Q: What does r2SCAN+rVV10 give for Hg3Se2Br2 [P-4m2]?
A: The theoretical density is 7.11 g/cm³, the decomposition energy (negative if stable) is 100 meV per atom and the atomization energy per atom is 1.85 eV per atom.
In the lab, Hg3Se2Br2 (orthorhombic) shows a density of 7.58 g/cm³ (calculated from X-ray cell).

Q: What does r²SCAN give for La3Cr2N6 [I4/mmm]?
A: The theoretical density is 6.77 g/cm³, the atomization energy per atom is 5.51 eV per atom and the DOS(EF) is 0.37 per eV per atom.

Q: What does PBE give for MgRhGa2 [Fm-3m]?
A: The theoretical density is 7.15 g/cm³, the decomposition energy (negative if stable) is 137 meV per atom, the atomization energy per atom is 3.45 eV per atom and the DOS(EF) is 0.31 per eV per atom.

Task: estimate the r2SCAN+rVV10 result for CaMnNH [P4/nmm].
Answer: theoretical density 3.81 g/cm³ and atomization energy per atom 3.90 eV per atom

Q: What does PBE give for AgPdF6 [P-1]?
A: The theoretical density is 4.65 g/cm³, the decomposition energy (negative if stable) is -58 meV per atom and the atomization energy per atom is 2.88 eV per atom.

Q: What does r2SCAN+rVV10 give for monoclinic Li2ZrO3?
A: The theoretical density is 4.24 g/cm³, the decomposition energy (negative if stable) is -22 meV per atom and the atomization energy per atom is 5.96 eV per atom.
As measured, it has a density of 4.15 g/cm³.

Q: What does r2SCAN+rVV10 give for MgIn2Se4 [P-42m]?
A: The theoretical density is 4.81 g/cm³, the decomposition energy (negative if stable) is 13 meV per atom and the atomization energy per atom is 3.46 eV per atom.

Task: estimate the r²SCAN result for ZrIrGe [Pnma].
Answer: theoretical density 11.75 g/cm³, decomposition energy (negative if stable) -96 meV per atom, atomization energy per atom 6.53 eV per atom and DOS(EF) 0.58 per eV per atom

Q: What does r²SCAN give for SrIn4 [C2/m]?
A: The theoretical density is 6.38 g/cm³, the decomposition energy (negative if stable) is -13 meV per atom, the atomization energy per atom is 2.68 eV per atom and the DOS(EF) is 0.32 per eV per atom.

Task: estimate the r²SCAN result for Ti3Sn2C2 [P-3m1].
Answer: theoretical density 6.39 g/cm³, atomization energy per atom 5.82 eV per atom and DOS(EF) 0.199 per eV per atom

Q: What does r²SCAN give for In3GaAl2O9 [Cm]?
A: The theoretical density is 6.12 g/cm³ and the atomization energy per atom is 5.20 eV per atom.

Task: estimate the r²SCAN result for RbMn2I5 [C2].
Answer: theoretical density 3.97 g/cm³ and atomization energy per atom 2.70 eV per atom

Q: What does r²SCAN give for ordered Rb0.8K1.2TlCl3 [C2/m]?
A: The theoretical density is 4.16 g/cm³, the decomposition energy (negative if stable) is 29 meV per atom and the atomization energy per atom is 3.12 eV per atom.

Q: What does r²SCAN give for Cs2TiN2 [Ibam]?
A: The theoretical density is 4.48 g/cm³ and the atomization energy per atom is 3.90 eV per atom.

Task: estimate the r²SCAN result for L12 Pt3Ga.
Answer: theoretical density 18.22 g/cm³, atomization energy per atom 5.43 eV per atom and DOS(EF) 0.68 per eV per atom

Task: estimate the r2SCAN+U result for KTi2F7 [Fmmm].
Answer: theoretical density 3.77 g/cm³

Q: What does PBE give for RhBe3 [P63/mmc]?
A: The theoretical density is 5.72 g/cm³, the decomposition energy (negative if stable) is 1 meV per atom, the atomization energy per atom is 4.67 eV per atom and the DOS(EF) is 0.29 per eV per atom.

Task: estimate the r²SCAN result for SrAg4Si2 [Cmmm].
Answer: theoretical density 7.03 g/cm³, decomposition energy (negative if stable) 34 meV per atom, atomization energy per atom 3.42 eV per atom and DOS(EF) 0.35 per eV per atom

Task: estimate the r²SCAN result for MoB [Pnma].
Answer: theoretical density 8.58 g/cm³, decomposition energy (negative if stable) 42 meV per atom, atomization energy per atom 6.39 eV per atom and DOS(EF) 0.52 per eV per atom
When MoB (α, tetragonal, I41/amd) is measured, the density is 8.77 g/cm³.

Task: estimate the PBEsol result for D022 TiAl3 [I4/mmm].
Answer: theoretical density 3.435 g/cm³, average nearest-neighbour interatomic distance 2.698 Å, a-axis lattice constant 3.816 Å, lattice parameter c 8.551 Å and average distance from the Ti site to its 12 nearest neighbors 2.810 Å
As measured, it has a density of 3.369 g/cm³ (D0_22) and a = 3.854, c = 8.584 Å (diffraction).

Task: estimate the PBEsol result for Si5C3Sn2 [Imm2].
Answer: theoretical density 4.221 g/cm³, average nearest-neighbour interatomic distance 2.082 Å, a-axis lattice constant 3.281 Å, length of lattice vector b 3.681 Å, lattice parameter c 26.96 Å and average distance between C and its 4 nearest neighbours 1.995 Å

Q: What does r²SCAN give for Ba2LaSb4 [R-3m]?
A: The theoretical density is 5.53 g/cm³, the decomposition energy (negative if stable) is 130 meV per atom, the atomization energy per atom is 3.66 eV per atom and the DOS(EF) is 0.85 per eV per atom.

Q: What does r²SCAN give for Heusler Au2ZrIn [Fm-3m]?
A: The theoretical density is 12.84 g/cm³, the decomposition energy (negative if stable) is 29 meV per atom, the atomization energy per atom is 4.26 eV per atom and the DOS(EF) is 0.31 per eV per atom.

Q: What does PBE give for Ta8GeTe2 [I4/mmm]?
A: The theoretical density is 13.20 g/cm³, the atomization energy per atom is 6.88 eV per atom and the DOS(EF) is 0.95 per eV per atom.